Simulation summary

When monoclinic C$_{6}$H$_{6}$BFO$_{2}$ (P2$_{1}$/c, monoclinic) (+2% biaxial strain in the (010) plane, other dimensions held) is calculated with HSE06+D3, the computed band gap is 4.95 eV.
When Cu7AgP16 (P1) is calculated with hybrid DFT (HSE06), the computed band gap is 1.50 eV.
When tetragonal cadmium zinc sulfide (CdZn$_{4}$S$_{5}$) (I$\bar{4}$, tetragonal) is calculated with hybrid DFT (HSE06), the computed band gap is 3.04 eV. Measurements on CdZn4S5 (alloy, F-43m) find a band gap of 3.25 eV (film, 190 nm, optical absorption).
When tetragonal Y-Pd-Al compound Y$_{2}$PdAl (P4/mmm, tetragonal) is calculated with DFT (r2SCAN), the computed band gap is 0.00 eV.